When CsGaH2 in #62 is calculated with r²SCAN, the K/μ is 1.52, the longitudinal sound velocity is 2.80 km s⁻¹, the shear sound velocity is 1.66 km s⁻¹, the Debye sound velocity vD is 1.84 km s⁻¹, the Debye temperature (ΘD) is 194 K and the κph,min is 0.43 W/mK.
When TlGaOS in Pca21 is calculated with r²SCAN+rVV10, the EFG Vzz (Tl) is -9.08 ×10²¹ V/m², the Tl-site field-gradient asymmetry parameter is 0.99, the EFG Vzz (Ga) is -6.58 ×10²¹ V/m², the Ga-site field-gradient asymmetry parameter is 0.49, the Ga quadrupolar coupling magnitude is 27.2 MHz and the maximum gallium nuclear quadrupole resonance (NQR) frequency is 14.1 MHz.
We ran r²SCAN with HSE06 band edges on a Cl_S center in rhombohedral beta-CCuNS (chemical potentials set by the host's decomposition products) and found that its E_form (EF at midgap) is 0.18 eV.
When a W_Nb center in Nb2O5 in #1 (1a (0.71, 0.47, 0.0)) is calculated with r²SCAN with HSE06 band edges (remark: further charges may be stable), the charge-state transition level (+1/0) referenced to the VBM is 3.04 eV and the donor ionization energy (+1/0) is 0.01 eV.
We ran r²SCAN on Hf10NiSb4Sn in #97 and found that its density of states at the Fermi level with spin-orbit coupling is 0.61 per eV per atom.
We ran r²SCAN with HSE06 band edges on an O_F center in AlF6Li3 in #33 (4a (0.01, 0.41, 0.66)) and found that its charge-state transition level (+1/0) referenced to the VBM is 2.01 eV, its donor ionization energy (+1/0) is 8.69 eV, its acceptor ionization energy (0/−1) is 4.49 eV and its charge-state transition level (0/−1) under the CBM is 6.20 eV.
We ran r²SCAN on BaCuIn3 in #107 and found that its energy below which phonons contribute half of the electrical resistivity at 77 K is 9.1 meV.
We ran r²SCAN on F6KRb2Sc in #14 (remark: without LO-TO splitting) and found that its highest optical phonon frequency at Γ is 503 cm-1. In the lab, F6KRb2Sc (Fm-3m) shows a highest zone-centre phonon of 505 cm⁻¹ (295 K, Raman scattering).
When holes in CsTeF5 in Pnma is calculated with r²SCAN with spin–orbit coupling (remark: The holes are so heavy that they may hop rather than move in bands, which the calculation assumes), the largest ratio of power factor to scattering time at 300 K is 5.0 ×10¹⁰ W/(m K² s), the largest ratio of power factor to scattering time at 600 K is 6.7 ×10¹⁰ W/(m K² s) and the largest ratio of power factor to scattering time at 900 K is 7.6 ×10¹⁰ W/(m K² s).
When Y2NbPt4Ge3 in P-4m2 is calculated with r²SCAN, the nearest-neighbour Pt–Ge distance is 2.41 Å, the nearest-neighbour Nb–Pt distance is 2.58 Å and the nearest-neighbour Y–Ge distance is 3.11 Å.
When AgIn2O4Rb in #187 is calculated with r²SCAN, the lowest antisite pair formation energy is 1.40 eV.
We ran r²SCAN on the (C_N + Mg_Si) complex in beta-N4Si3 in #176 (remark: C_N–Mg_Si can rearrange into a lower defect) and found that its pair binding energy (C_N⁺¹ + Mg_Si⁰ ⇌ (C_N–Mg_Si)⁺¹, energy released on pairing) is 0.67 eV, its pair binding energy (C_N⁺¹ + Mg_Si⁻¹ ⇌ (C_N–Mg_Si)⁰, energy released on pairing) is 0.99 eV, its pair binding energy (C_N⁰ + Mg_Si⁻¹ ⇌ (C_N–Mg_Si)⁻¹, energy released on pairing) is 0.23 eV, its pair binding energy (C_N⁰ + Mg_Si⁻² ⇌ (C_N–Mg_Si)⁻², energy released on pairing) is -0.74 eV and its pair binding energy (C_N⁻¹ + Mg_Si⁻² ⇌ (C_N–Mg_Si)⁻³, energy released on pairing) is -2.10 eV.
When La3CoSn in P-1 is calculated with r²SCAN, the nearest-neighbour La–Co distance is 2.41 Å and the nearest-neighbour Co–Sn distance is 2.67 Å.
When B2Nb3 in #127 (T = 600 K) is calculated with r²SCAN, the median mean free path (MFP) of heat-conducting phonons is 110 nm, the median group velocity of heat-carrying phonons is 3.4 km s⁻¹ and the median heat-carrier lifetime is 33 ps.
When the tetragonal Ba3SiO5(001)/rhombohedral Ga2O3(01-12) heterointerface is calculated with r²SCAN+rVV10 with HSE06 band edges, the valence band step from Ga2O3 to Ba3SiO5 is 2.15 eV and the conduction band step from Ga2O3 to Ba3SiO5 is 2.45 eV.
When HgI6Tl4 in #128 is calculated with r²SCAN+rVV10, the K/μ is 1.94, the longitudinal sound velocity is 2.14 km s⁻¹, the shear sound velocity is 1.19 km s⁻¹, the Debye sound velocity vD is 1.32 km s⁻¹, the Debye temperature (ΘD) is 118 K and the κph,min is 0.23 W/mK.
When I3KRbTl in #15 is calculated with r²SCAN, the formation enthalpy is -1.51 eV per atom.
When Co2MgTa in #123 is calculated with r²SCAN, the Fermi-level DOS projected onto Ta 5d orbitals (per eV per Ta atom) is 0.29 and the Fermi-level DOS projected onto Co 3d orbitals (per eV per Co atom) is 0.35.
When BPdPt in #31 is calculated with r²SCAN, the B quadrupolar coupling magnitude is 0.588 MHz and the maximum boron nuclear quadrupole resonance (NQR) frequency is 0.311 MHz.
We ran r²SCAN on GaN ([0001], [1-100] shear strain component = +3%) and found that its calculated minimum direct band gap is 2.229 eV. As measured, unstrained GaN (wurtzite, P63mc) has a band gap of 3.5 eV.
We ran r²SCAN+rVV10 on Re(0001) in contact with corundum-type In2O3(0001) and found that its separation between the metal and substrate slabs is 2.17 Å.
We ran r²SCAN on a (010)-oriented surface of O8Pb2TeU in #14 (O-terminated, with Pb beneath, from the bulk band edges) and found that its E_vac − E_VBM is 6.21 eV.
When GaO2PS2 in #5 is calculated with r²SCAN, the strongest IR peak position is 964 cm-1, the infrared intensity IIR of the strongest IR-active phonon is 1072 km/mol, the IR intensity summed over all modes is 3964 km/mol and the maximum polar-mode LO frequency ωLO is 1091 cm-1.
When GdZnPO in R-3m is calculated with r²SCAN, the Zn quadrupolar coupling magnitude is 9.60 MHz, the maximum zinc nuclear quadrupole resonance (NQR) frequency is 2.88 MHz, the EFG Vzz (P) is 0.38 ×10²¹ V/m², the P-site field-gradient asymmetry parameter is 0.03, the EFG Vzz (O) is -1.54 ×10²¹ V/m² and the O-site field-gradient asymmetry parameter is 0.01.